Calculated properties

[PBEsol] platinum tribromide in C2/c, monoclinic: volume = 26.6 Å³ per atom [measured: PtBr3 (R-3): volume 27.06 Å³/atom (diffraction)]